DFT results

Pd2PtSe3 (P42/mbc) by r²SCAN → enthalpy of formation -0.38 eV/atom
B2 TiRu, structure from r2SCAN relaxation by RPA (remark: from hcp Ti) → enthalpy of formation -0.78 eV/atom; vs measured: formation enthalpy -0.798 eV per atom (by calorimetry)
C10H12N2O4 (P-1) by rVV10 → enthalpy of formation -0.43 eV/atom
Cu5AuGa2Al4O12 (P2/m) by r²SCAN → enthalpy of formation -1.99 eV/atom